DFT results

With r2SCAN+rVV10, we obtain for Ba2NiPt (space group R3m, rhombohedral) a density of states at the Fermi level with spin-orbit coupling of 0.53 per eV per atom.

With AM05, we obtain for Pb2Cd2S3Te (space group R3m, rhombohedral) a formation enthalpy of -0.4 eV/atom.

With DFT (r2SCAN), we obtain for SrNbO3 (space group P4/mbm, tetragonal) an average volume per atom of 13 Å^3/atom. When SrNbO3 (Pnma) is measured, the volume is 13.07 Å³/atom (diffraction).

With DFT (r2SCAN), we obtain for CaLa2Zn9 (space group R-3m, rhombohedral) an interband ε2 at 0.5 eV of 107, an interband ε2 at 0.75 eV of 65, an interband ε2 at 1 eV of 52, an interband ε2 at 1.25 eV of 34, an interband ε2 at 1.5 eV of 26 and an interband ε2 at 2 eV of 20.

Calculations on the (11-20) facet of Ti4ZnGeC2 (space group P-6m2, hexagonal) (7.6 Å slab) with DFT (r2SCAN) yield a specific surface energy of 2.3 J m⁻².

With r2SCAN+rVV10, against HSE06's band edges, we obtain for an indium-on-cadmium substitution in ordered Mg0.2Cd0.8Te (space group P3m1, trigonal) a donor level below the CBM of 0.18 eV, an acceptor level above the VBM of 1.58 eV and a deepest defect energy level (above the VBM or below the CBM, whichever is closer) of 0.18 eV.

Calculations on RbKBrI (space group P4/mmm, tetragonal) (-0.8% (110) biaxial strain) with DFT (PBEsol) yield a strain perpendicular to the (110) plane of 0.190 %.

Calculations on Co2B (dicobalt boride) (space group I4/mcm, tetragonal) (+0.5% axial strain in the [110] direction) with DFT (PBEsol) yield a net spin moment of 0.6 μB per atom. Experimentally, unstrained Co2B (Al2Cu type, I4/mcm) has a saturation moment per atom of 0.507 μB (bulk magnetic measurements).

Calculations on HfAg (space group P4/nmm, tetragonal) with optB88-vdW yield a formation enthalpy of -0.1 eV/atom.

With DFT (r2SCAN), we obtain for Bi3AmRu4O14 (space group R-3m, rhombohedral) a net spin moment of 0.3 μB per atom.

With DFT (r2SCAN), we obtain for Co2PdTe4 (space group Fd-3m) a 3d orbital population per Co atom (occupied states) of 8.0, a Co 3d-band center vs. EF (occupied states) of -1.64 eV, a 4d orbital population per Pd atom (occupied states) of 9.3, a Pd 4d-band center vs. EF (occupied states) of -2.95 eV, a 5s orbital population per Te atom (occupied states) of 1.8 and a Te 5s-band center vs. EF (occupied states) of -11.77 eV.

Calculations on the oxygen self-interstitial in Li2Ti6O13 (lithium hexatitanate) (space group C2/m, monoclinic) (under the most favorable growth conditions for the defect) with r2SCAN with HSE06 band edges yield a formation energy (charge +1, Fermi level at VBM) of 0.34 eV, a formation energy (charge 0, Fermi level at VBM) of 1.93 eV, a formation energy (charge -1, Fermi level at VBM) of 5.11 eV and a formation energy (charge -2, Fermi level at VBM) of 6.80 eV.

With r2SCAN+SOC, we obtain for electron carriers in Tl2CO3 (thallium carbonate) (space group C2/m, monoclinic) a maximum power factor divided by relaxation time at 300 K of 7.9 ×10¹⁰ W/(m K² s), a maximum power factor divided by relaxation time at 600 K of 24 ×10¹⁰ W/(m K² s) and a maximum power factor divided by relaxation time at 900 K of 40 ×10¹⁰ W/(m K² s).

With PBE0+SOC, we obtain for BaCaTi2O6 (space group Pmm2, orthorhombic) (+2.4% biaxial strain in (100), no Poisson relaxation) a theoretical minimum direct band gap of 5.102 eV.

Calculations on FePd4Cu4 (space group I4/mmm) with r2SCAN+SOC yield a Cu orbital magnetic moment (spin quantization axis along c) of 0.004 μB, an orbital contribution to the Pd magnetic moment with spins oriented along the a axis of 0.016 μB and an orbital contribution to the Cu magnetic moment with spins oriented along the a axis of 0.004 μB.

Calculations on Ba2RhSbN (space group P4/mmm) with r2SCAN+rVV10 yield an average Bader volume per Ba atom of 26.6 Å3, an average Bader volume per Rh atom of 25.8 Å3, an average Bader volume per Sb atom of 42.3 Å3 and an average Bader volume per N atom of 14.1 Å3.